DFT results

LAK gives KBr (Pm-3m) an atomic volume of 31.1 Å3/atom. As measured, KBr (Fm-3m) has a volume of 35.69 Å³/atom (diffraction).
r2SCAN with independent particles and r2SCAN's gap, at long wavelengths predicts that GaBaGeH (P3m1) has an independent-particle birefringence Δn in the long-wavelength limit of 0.862 and a long-wavelength refractive index (IPA) of 3.96.
r2SCAN+rVV10 gives SiF3 (P21/c) a ΔEf of -3.12 eV atom⁻¹.
DFT (r2SCAN) predicts that α-zirconium (P63/mmc) (+2.4% [11-20] uniaxial strain, lateral dimensions fixed) has an average DOS within approximately ±0.2 eV of the Fermi level of 0.863 states/eV per atom, a polarization-averaged intraband plasma energy of 4.002 eV, a ρ × λ (directional average) of 14.63 10⁻¹⁶ Ω m², an elastic strain energy of 5.883 meV per atom and a uniaxial stress (+ tensile, − compressive) of 3.325 GPa.